LaTh3Bi4 (No. 65) was studied in r2SCAN+rVV10, where its ΔH_f equals -0.89 eV/atom.

Within r2SCAN, YZnSi (P63/mmc) is found to have an interband ε_2 at 3 eV of 12 and an interband ε_2 at 5 eV of 10.

RuO(NO3)2 (No. 100) was studied in r2SCAN+rVV10, where its total magnetic moment per atom equals 0.00 μB per atom.

Within PBEsol, CaPdF5 (Immm) is found to have a ΔH_f of -2.40 eV/atom.

FeB-type hafnium monosilicide (at 2.5 GPa) was studied in r2SCAN, where its average DOS within approximately ±0.2 eV of the Fermi level equals 0.202 states/eV per atom.

RbCsSc2S4 (No. 187) was studied in r2SCAN, where its lowest Γ-point phonon frequency excluding acoustic modes (imaginary reported as negative) equals 54.85 cm⁻¹, its mean clamped-ion dielectric constant equals 5.214, its static refractive index n(0) averaged over directions equals 2.283 and its signed birefringence (n_ε − n_ω) equals -0.250.

CaZrxSn1−xO3 (x = 0.5)/LaScO3 on a (001) LaScO3 substrate was studied in a dielectric-dependent hybrid+SOC (remark: this method failed a lab check: barrier for electrons), where its conduction band step from CaZr0.5Sn0.5O3 to LaScO3 equals 0.422 eV.

Within r2SCAN, Ag (silver) (No. 12) is found to have a cell volume per atom of 17.5 Å³/atom. When Ag (Fm-3m) is measured, the volume is 17.06 Å³/atom (diffraction).

Mg3Pd12Bi (No. 123) was studied in r2SCAN, where its real permittivity ε′ at 633 nm equals -5.6 and its imaginary permittivity ε″ at 633 nm equals 23.

Within r2SCAN+SOC, VNiRhGa (No. 119) is found to have a rhodium orbital moment m_orb for S ∥ c of -0.003 Bohr magnetons, an orbital moment μ_L of V for spins parallel to the a axis of 0.003 Bohr magnetons and an orbital moment μ_L of Rh for spins parallel to the a axis of -0.005 Bohr magnetons.

SrSi/H-terminated diamond(100) was studied in r2SCAN with HSE06 band edges (remark: this method failed its lab check), where its n-type Schottky barrier height equals 2.14 eV and its p-type Schottky barrier height equals 3.16 eV.

Within vdW-DF2, MgRh4In3 (No. 65) (on the lattice of MgRh4Al3) is found to have a theoretical bandgap of 0.00 eV.

Ti2Bi (No. 139) was studied in r2SCAN (remark: metallic, and in good metals electrons carry most of the heat), where its K/G equals 2.20, its longitudinal speed of sound equals 3.92 km/s, its transverse speed of sound equals 2.09 km/s, its average elastic wave velocity v_m equals 2.33 km/s, its Θ_D equals 249 K and its minimum lattice thermal conductivity κ_min equals 0.58 W/(m K).

Nb4MoRh (No. 10) was studied in r2SCAN, where its unscreened free-carrier plasma energy ħω_p equals 4.04 eV, its lowest of the three principal unscreened plasma energies equals 3.71 eV, its energy of the lowest-lying plasmon equals 11.39 eV, its plasmonic FOM (−Re ε/Im ε) at 633 nm equals 0.40, its percentage of solar radiation absorbed by an opaque slab equals 32 % and its T_vis of a 10 nm film equals 15 %.

Within MS-PBEl, TiCo2IrSi5 (No. 156) (-1% biaxial strain in the (0001) plane) is found to have a cell volume per atom of 13.9 Å³/atom.

Within r2SCAN, a (120)-oriented Sr2Au3Bi surface (No. 59) is found to have a surface energy σ of 0.59 J m-2.